Computed values

crystal & symmetry & system & theory & remark & result & experiment \\
\hline
orthorhombic VScO$_{4}$ & #63 & - & DFT-LDA & - & computed largest eigenvalue gap in the neighborhood of the Fermi level 2.901 eV; computed E$_{gap}$ (HOMO-LUMO) 2.901 eV & VScO4 (I41/amd): optical gap = 3.49 eV (77 K, lowest band of the luminescence excitation spectrum) \\
monoclinic BiPbO$_{2}$Cl & #11 & - & HISS & - & computed largest eigenvalue gap in the neighborhood of the Fermi level 3.625 eV; computed E$_{gap}$ (HOMO-LUMO) 3.625 eV & BiPbO2Cl (alloy, I4/mmm): band gap = 2.55 eV (optical absorption edge) \\
monoclinic ordered CdSe$_{0.75}$Te$_{0.25}$ & #6 & - & hybrid DFT (HSE06) & - & computed largest eigenvalue gap in the neighborhood of the Fermi level 1.222 eV; computed E$_{gap}$ (HOMO-LUMO) 1.222 eV & - \\
In5Ga3P4As4 & P3m1 & Al substituting for In (site 3 of 5), 1 in 15 & DFT (r2SCAN) & - & computed largest eigenvalue gap in the neighborhood of the Fermi level 0.549 eV; computed E$_{gap}$ (HOMO-LUMO) 0.549 eV & - \\
monoclinic ZnBa$_{2}$O$_{3}$ & #15 & arsenic on the oxygen site (site 1 of 4), on 1 of 12 sublattice sites & r2SCAN+rVV10 & - & computed largest eigenvalue gap in the neighborhood of the Fermi level 1.210 eV; computed E$_{gap}$ (HOMO-LUMO) 0.000 eV & - \\
monoclinic Ge$_{7}$SSe$_{5}$Te & #8 & - & hybrid DFT (HSE06) & - & computed largest eigenvalue gap in the neighborhood of the Fermi level 0.392 eV; computed E$_{gap}$ (HOMO-LUMO) 0.392 eV & - \\
InGa6AlP8 & P1 & - & hybrid DFT (HSE06) & - & computed largest eigenvalue gap in the neighborhood of the Fermi level 1.287 eV; computed E$_{gap}$ (HOMO-LUMO) 1.287 eV & - \\
monoclinic WO$_{3}$ & #14 & - & DD-RSH-CAM & - & computed largest eigenvalue gap in the neighborhood of the Fermi level 3.444 eV; computed E$_{gap}$ (HOMO-LUMO) 3.444 eV & band gap = 2.8 eV (n-type) \\
orthorhombic ordered Ge$_{0.5}$Si$_{0.5}$O$_{2}$ & #47 & - & hybrid DFT (HSE06) & - & computed largest eigenvalue gap in the neighborhood of the Fermi level 5.181 eV; computed E$_{gap}$ (HOMO-LUMO) 5.181 eV & - \\
Pb2SSe & Pm & Te substituting for S (site 1 of 3), 1 in 12 & hybrid DFT (HSE06) & doubtful: the cells may differ in a second way, such as a distortion that only some of them made, so their differences needn't come from the stated change & computed largest eigenvalue gap in the neighborhood of the Fermi level 0.969 eV; computed E$_{gap}$ (HOMO-LUMO) 0.969 eV & undoped PbS0.5Se0.5 (alloy, Fm-3m): band gap = 0.33 eV (300 K) \\
monoclinic BiCaS$_{2}$Cl & #12 & germanium on the bismuth site, on 1 of 6 sublattice sites & hybrid DFT (HSE06) & doubtful & computed largest eigenvalue gap in the neighborhood of the Fermi level 1.424 eV & - \\
Mg3BN3 & P4/mmm & Fe substituting for B, 1 in 8 & DFT (PBEsol) & doubtful: the result may have an error that comes from the set-up or the analysis & computed largest eigenvalue gap in the neighborhood of the Fermi level 0.900 eV & - \\